First-principles data

At the DFT-HSE06 level, vistepite (Mn4SnH2Si4B2O18) shows a calculated energy band gap of 4.5 eV.

According to DFT-r2SCAN, vanadium dioxide(R) (uniaxially strained by +1% along [110]) has a calculated energy band gap of 0.0 eV. Experimentally, unstrained VO2 (phase not stated) has a band gap of 0.67 eV (semiconducting state, below transition).

According to DFT-r2SCAN, Co5Ge3 (space group Cmmm) has a calculated energy band gap of 0.0 eV.

According to DFT-HSE06, Co3Ni3Ru2 (space group Pmmm) has a calculated energy band gap of 0.0 eV.

According to DFT-HSE06, triclinic Au9InBi2 (space group P-1) has a calculated energy band gap of 0.0 eV.

According to DFT-HSE06, cubic Rb2IrCl6 (space group Fm-3m) has a calculated energy band gap of 1.0 eV.

According to DFT-HSE06, orthorhombic Fr2PdAs2 (space group Cmcm) has a calculated energy band gap of 1.3 eV.

At the DFT-HSE06 level, triclinic C22H32CoN2O10 (space group P1) shows a calculated energy band gap of 4.2 eV.

According to DFT-PBEsol, monoclinic Pb2SnZnSe4 (space group Pm) (constrained to the Pb2SnZnS4 lattice) has a calculated energy band gap of 0.3 eV.

According to GW (G0W0 from r²SCAN), zircon-type holmium orthovanadate (remark: 4f levels left out) has a calculated energy band gap of 5.2 eV. In experiments on it, the band gap is 3.79 eV (optical absorption).

At the DFT-HSE06 level, orthorhombic TiNi2 (space group Cmcm) (uniaxially strained by -1% along [010]) (remark: doubtful) shows a calculated energy band gap of 0.0 eV.

At the DFT-r2SCAN level, HoCo5P3 (space group Pnma) (remark: 4f levels left out) shows a calculated energy band gap of 0.0 eV.

According to DD-r²SCANH, orthorhombic scandium sesquisulfide (space group Fddd) has a calculated energy band gap of 2.3 eV. Experiment gives it a band gap of 2.78 eV.

At the GW (G0W0 from r²SCAN) level, monoclinic KLaSiS4 (space group P2_1/m) shows a calculated energy band gap of 4.3 eV.

According to HSE12s, tetragonal Hf4Fe3Co (space group P4/mmm) has a calculated energy band gap of 0.0 eV.

At the r²SCAN+rVV10 level, tetragonal Nb3Se2 (space group I4/mmm) shows a calculated energy band gap of 0.0 eV.

At the DFT-HSE06 level, tetragonal MgYSn2 (space group P4/mmm) ([001], [110] shear strain component = +2.25%) shows a calculated energy band gap of 0.0 eV.

According to HISS+SOC, cubic Nb3Ga2C(001) (space group P4_132) (d_slab = 3.5 Å) has a calculated energy band gap of 0.0 eV.

At the HISS level, monoclinic Cd2Sn2P3Sb (space group C2) shows a calculated energy band gap of 1.2 eV.

At the DFT-HSE06 level, hexagonal LaYH2Cl4 (space group P-6m2) shows a calculated energy band gap of 5.2 eV.

At the DFT-HSE06 level, tetragonal MgAl2Se4 (space group I-42m) shows a calculated energy band gap of 3.1 eV.

According to r²SCAN+rVV10, monoclinic Cs2RbPaSe4 (space group P2/m) has a calculated energy band gap of 1.4 eV.

According to DFT-HSE06, tetragonal Hf(P2S6)2 (space group I4_1/a) has a calculated energy band gap of 2.9 eV.

At the rev-vdW-DF2 level, a 2D sheet of orthorhombic LuScS2Br2 (space group Pmm2) (layer count 2) shows a calculated energy band gap of 2.1 eV.